When PdH (Fm-3m) is measured, the bulk modulus is 187 GPa (polycrystal, X-ray diffraction in a diamond anvil cell).
Task: estimate the DFT (r2SCAN) result for PdH [Fm-3m].
Answer: shear modulus of elasticity 37.9 GPa, modulus of elasticity 107 GPa, Poisson's ratio 0.41, ρ_calc 10.3 g/cm³, hydrostatic bulk modulus 188 GPa and elastic anisotropy index Aᵁ 2.3

Q: What does r²SCAN+rVV10 give for Zn(NO3)2·2H2O [No. 14]?
A: The shear modulus of elasticity is 18.6 GPa, the modulus of elasticity is 46.7 GPa, the Poisson's ratio is 0.26, the ρ_calc is 2.70 g/cm³, the hydrostatic bulk modulus is 31.6 GPa and the elastic anisotropy index Aᵁ is 0.59.

Task: estimate the r²SCAN+rVV10 result for Ag5AsSe4 [No. 1].
Answer: shear modulus of elasticity 10.4 GPa, modulus of elasticity 28.3 GPa, Poisson's ratio 0.36, ρ_calc 6.95 g/cm³, hydrostatic bulk modulus 30.9 GPa and elastic anisotropy index Aᵁ 1.6

Q: What does DFT (r2SCAN) give for ScRuGa2 [No. 11]?
A: The shear modulus of elasticity is 53.7 GPa, the modulus of elasticity is 141 GPa, the Poisson's ratio is 0.31, the ρ_calc is 7.24 g/cm³, the hydrostatic bulk modulus is 126 GPa and the elastic anisotropy index Aᵁ is 0.73.

Task: estimate the r²SCAN+rVV10 result for GeSe [R-3m].
Answer: shear modulus of elasticity 22 GPa and modulus of elasticity 54 GPa

Task: estimate the DFT (r2SCAN) result for ordered CaPd2Ge1.5Si0.5 [No. 115].
Answer: shear modulus of elasticity 28.2 GPa, modulus of elasticity 77.3 GPa, Poisson's ratio 0.37, ρ_calc 6.78 g/cm³, hydrostatic bulk modulus 99.3 GPa and elastic anisotropy index Aᵁ 0.93

Q: What does DFT (r2SCAN) give for WIrP [Pnma]?
A: The shear modulus of elasticity is 131 GPa, the modulus of elasticity is 339 GPa, the Poisson's ratio is 0.30, the ρ_calc is 16.2 g/cm³, the hydrostatic bulk modulus is 275 GPa and the elastic anisotropy index Aᵁ is 0.34.

Q: What does r²SCAN+rVV10 give for CsCr5Te8 [C2/m]?
A: The shear modulus of elasticity is 22.6 GPa, the modulus of elasticity is 57.2 GPa, the Poisson's ratio is 0.27, the ρ_calc is 6.10 g/cm³, the hydrostatic bulk modulus is 40.2 GPa and the elastic anisotropy index Aᵁ is 0.31.

In experiments on NiSi (Pnma), the Young's modulus is 132 GPa (average for polycrystalline thin film).
Task: estimate the DFT (r2SCAN) result for B20 NiSi [P213].
Answer: shear modulus of elasticity 45 GPa and modulus of elasticity 125 GPa

Task: estimate the r²SCAN+rVV10 result for Mg3ZnO4 [Cm].
Answer: shear modulus of elasticity 46 GPa and modulus of elasticity 124 GPa

Task: estimate the DFT (r2SCAN) result for ZnAl2 [I4/mmm].
Answer: shear modulus of elasticity 36.1 GPa, modulus of elasticity 95.6 GPa, Poisson's ratio 0.32, ρ_calc 4.27 g/cm³, hydrostatic bulk modulus 90.8 GPa and elastic anisotropy index Aᵁ 0.06

Task: estimate the DFT (r2SCAN) result for Hf2Al5Ge [P4/mmm].
Answer: shear modulus of elasticity 91 GPa and modulus of elasticity 216 GPa

Task: estimate the DFT (r2SCAN) result for iron trigallide [No. 136].
Answer: shear modulus of elasticity 75.3 GPa, modulus of elasticity 186 GPa, Poisson's ratio 0.24, ρ_calc 7.08 g/cm³, hydrostatic bulk modulus 117 GPa and elastic anisotropy index Aᵁ 0.35

When HfCoSb (F-43m) is measured, the Young's modulus is 192 GPa (half-Heusler, polycrystal, PEM).
Q: What does DFT (r2SCAN) give for half-Heusler HfCoSb [No. 216]?
A: The shear modulus of elasticity is 92 GPa and the modulus of elasticity is 229 GPa.

Task: estimate the DFT (r2SCAN) result for LaNi4Zn [Cmmm].
Answer: shear modulus of elasticity 55.0 GPa, modulus of elasticity 145 GPa, Poisson's ratio 0.32, ρ_calc 8.39 g/cm³, hydrostatic bulk modulus 133 GPa and elastic anisotropy index Aᵁ 0.48

Q: What does r²SCAN+U give for Zn2Co3O8 [No. 186]?
A: The shear modulus of elasticity is 69.3 GPa, the modulus of elasticity is 184 GPa, the Poisson's ratio is 0.33, the ρ_calc is 5.69 g/cm³, the hydrostatic bulk modulus is 174 GPa and the elastic anisotropy index Aᵁ is 0.81.

Q: What does r²SCAN+U give for Mg2Mn(PO4)2 [No. 14]?
A: The shear modulus of elasticity is 38.8 GPa, the modulus of elasticity is 99.4 GPa, the Poisson's ratio is 0.28, the ρ_calc is 2.96 g/cm³, the hydrostatic bulk modulus is 71.6 GPa and the elastic anisotropy index Aᵁ is 0.56.

Q: What does DFT (r2SCAN) give for Y5Ga2 [No. 15]?
A: The shear modulus of elasticity is 30.1 GPa, the modulus of elasticity is 76.0 GPa, the Poisson's ratio is 0.26, the ρ_calc is 4.86 g/cm³, the hydrostatic bulk modulus is 52.8 GPa and the elastic anisotropy index Aᵁ is 0.49.

Q: What does DFT (r2SCAN) give for La2Rh4AuSb3 [No. 115]?
A: The shear modulus of elasticity is 29.8 GPa, the modulus of elasticity is 82.9 GPa, the Poisson's ratio is 0.39, the ρ_calc is 9.75 g/cm³, the hydrostatic bulk modulus is 125 GPa and the elastic anisotropy index Aᵁ is 1.1.

Q: What does DFT (r2SCAN) give for Mg2SnSe3 [No. 15]?
A: The shear modulus of elasticity is 35 GPa and the modulus of elasticity is 87 GPa.

Q: What does DFT (r2SCAN) give for Mg8Ir2Ga [No. 12]?
A: The shear modulus of elasticity is 27.7 GPa, the modulus of elasticity is 72.6 GPa, the Poisson's ratio is 0.31, the ρ_calc is 5.37 g/cm³, the hydrostatic bulk modulus is 63.3 GPa and the elastic anisotropy index Aᵁ is 2.9.

Q: What does r²SCAN+rVV10 give for Rb3Y3PaSe8 [No. 166]?
A: The shear modulus of elasticity is 21.5 GPa, the modulus of elasticity is 53.4 GPa, the Poisson's ratio is 0.24, the ρ_calc is 4.76 g/cm³, the hydrostatic bulk modulus is 34.1 GPa and the elastic anisotropy index Aᵁ is 0.64.

Task: estimate the r²SCAN+U result for Na2MnP5O15 [P21/m].
Answer: shear modulus of elasticity 24.9 GPa, modulus of elasticity 61.1 GPa, Poisson's ratio 0.23, ρ_calc 2.74 g/cm³, hydrostatic bulk modulus 35.2 GPa and elastic anisotropy index Aᵁ 0.72

Q: What does DFT (r2SCAN) give for La6CO2N3 [No. 12]?
A: The shear modulus of elasticity is 67.0 GPa, the modulus of elasticity is 170 GPa, the Poisson's ratio is 0.27, the ρ_calc is 6.87 g/cm³, the hydrostatic bulk modulus is 124 GPa and the elastic anisotropy index Aᵁ is 0.03.